Computed values

Y3AuN (#63) was studied in r2SCAN meta-GGA, where its bulk modulus K equals 93 GPa.
Within MACE-MPA-0 (machine-learned potential), MoWO5 (#38) is found to have a bulk modulus K of 160 GPa.
Within GGA-PBEsol, Sc5Au (#12) is found to have a bulk modulus K of 64 GPa.
Within GGA-PBEsol, NbCu3 (#123) is found to have a bulk modulus K of 171 GPa.
TiOCl (Pmmn) was studied in r2SCAN+U+rVV10, where its bulk modulus K equals 42 GPa. In the lab, TiOCl (Pmmn) shows a bulk modulus of 31 GPa (orthorhombic layered oxyhalide, ambient-pressure phase, 300 K, synchrotron x-ray powder diffraction).
Within r2SCAN+rVV10, CsGaS2-mC16 is found to have a bulk modulus K of 19 GPa.
smithsonite (ZnCO3) (R-3c) was studied in HSE06+D3, where its bulk modulus K equals 138 GPa. In the lab, ZnCO3 (R-3c) shows a bulk modulus of 124 GPa.
Within r2SCAN meta-GGA, NaC10NF14 (#2) is found to have a bulk modulus K of 8 GPa.
Within GGA-PBEsol, rock salt SrSe (#225) is found to have a bulk modulus K of 45 GPa. Experimentally, SrSe (Fm-3m) has a bulk modulus of 46.7 GPa (298 K, isothermal).
Within r2SCAN meta-GGA, MnFe2Ge2 (#51) is found to have a bulk modulus K of 111 GPa.
BiCuSnS4 (#74) was studied in r2SCAN meta-GGA, where its bulk modulus K equals 68 GPa.
Within r2SCAN meta-GGA, Zr4GaC2As (P-6m2) is found to have a bulk modulus K of 148 GPa.
SrAg8Ga4 (#139) was studied in r2SCAN meta-GGA, where its bulk modulus K equals 84 GPa.
Within r2SCAN+U+rVV10, Ti3TeCl7 (#156) is found to have a bulk modulus K of 16 GPa.
Within DFT-LDA, CsKH2Cl4 (#97) is found to have a bulk modulus K of 20 GPa.
SrRh2B2 (#70) was studied in GGA-PBEsol, where its bulk modulus K equals 155 GPa.
ZrZn5 (#65) was studied in PET-MAD-S 1.6 (machine-learned potential), where its bulk modulus K equals 89 GPa.
Sr2Ca2IrO6 (C2) was studied in r2SCAN meta-GGA, where its bulk modulus K equals 114 GPa.
calcite-type MgCO3 was studied in r2SCAN, Reuss's bound, as under hydrostatic pressure, where its bulk modulus K equals 116 GPa. As measured, it has a bulk modulus of 100 GPa.
Within PET-OMAD-S (machine-learned potential), NbAl (#65) is found to have a bulk modulus K of 144 GPa.
Within r2SCAN meta-GGA, URu2Si2 (#139) is found to have a bulk modulus K of 168 GPa. As measured, it has a bulk modulus of 190 GPa (powder, 6 K).
Within r2SCAN meta-GGA, BaAu (#62) is found to have a bulk modulus K of 34 GPa.
Mg3Ir3Zn2B (#189) was studied in r2SCAN meta-GGA, where its bulk modulus K equals 158 GPa.
Tb5S7 (#12) was studied in r2SCAN+rVV10, where its bulk modulus K equals 87 GPa.
Within r2SCAN meta-GGA, Ca2Pt6SnB (#166) is found to have a bulk modulus K of 134 GPa.
Within GGA-PBEsol, La3CoGa10 (Immm) is found to have a bulk modulus K of 81 GPa.
K2Co(SeO4)2·2H2O (#2) was studied in r2SCAN+U, where its bulk modulus K equals 34 GPa.
Within r2SCAN meta-GGA, Ti3Pt2Zn2 (#65) is found to have a bulk modulus K of 164 GPa.
ordered Ba0.25Ca0.75S (#123) was studied in r2SCAN+rVV10, where its bulk modulus K equals 56 GPa.
ScTe2 (#71) was studied in r2SCAN+rVV10, where its bulk modulus K equals 55 GPa.
Mg2AsPS6 (R3) was studied in MACE-MPA-0+D3(BJ) (machine-learned potential), where its bulk modulus K equals 31 GPa.
Cr4RuPt (F-43m) was studied in r2SCAN meta-GGA, where its bulk modulus K equals 282 GPa.